Simulation summary

Calculations on monoclinic Pb2SnClF5 in Cm, #8 with r²SCAN+rVV10 yield a magnetic moment of 0.00 μB per atom.

Calculations on tetragonal CaZnHf2O6 in P4/mmm, #123 with HSE06 yield a theoretical band gap of 1.27 eV.

With PW91, we obtain for cubic Sr3CaF8 in Pm-3m, #221 a theoretical band gap of 7.02 eV.

Experiment gives CuTe (Pmmn) a formation enthalpy of -23.6 kJ/mol (powder, 298 K, emf). Calculations on hexagonal copper(II) telluride (CuTe) in P6_3/mmc, #194 with r²SCAN+D3(BJ) yield a formation energy of 0.01 eV per atom.

With r²SCAN, we obtain for tetragonal BaCu2Se2 in I4/mmm, #139 (-1.5% (001) biaxial strain, out-of-plane dimension fixed) an electron effective mass of 0.24 electron masses.

With HSE06, we obtain for BaCuScTe3 in Cmcm a theoretical least direct gap of 1.28 eV, a density of 5.90 g/cm³ and an energy above competing phases of -26 meV/atom.

Calculations on CsHfOF3 in P-62m with r²SCAN+rVV10 yield a magnetic moment of 0.00 μB per atom.

With PET-OMat-S (machine-learned potential), we obtain for tetragonal Ti2RhCu in P4mm, #99 a lowest optical phonon at the zone centre (negative if imaginary) of 144.2 cm⁻¹.